Simulation summary

In the lab, Cu12Sb4S13 (I-43m) shows a formation enthalpy of -929.8 kJ/mol (powder, 298 K, EMF with a Cu+ solid electrolyte). Within r2SCAN0, Cu12Sb4S13 (I-43m) is found to have an enthalpy of formation of -0.37 eV per atom. Within r²SCAN, orthorhombic GaMn₅ (Cmmm) is found to have a stiffness matrix element C11 of 146 GPa, a stiffness matrix element C12 of 68.7 GPa, a stiffness matrix element C13 of 36.8 GPa, a stiffness matrix element C22 of 108 GPa, a stiffness matrix element C23 of 69.2 GPa and a stiffness matrix element C33 of 146 GPa. triclinic InWCa₃As₅ (P1) was studied in r²SCAN, where its theoretical density equals 4.88 g/cc, its decomposition energy (negative if stable) equals 258 meV per atom and its cohesive energy equals 3.72 eV per atom. Within r²SCAN, orthorhombic AuCuS (Cmcm) (for T = 300 K) is found to have a κ_L along a in a single 100 nm grain of 3.4 W/(m·K), a b-axis κ_ph within one 100 nm crystallite of 1.1 W/(m·K) and a single-grain lattice thermal conductivity κ_l (c axis, 100 nm grain) of 2.4 W/(m·K).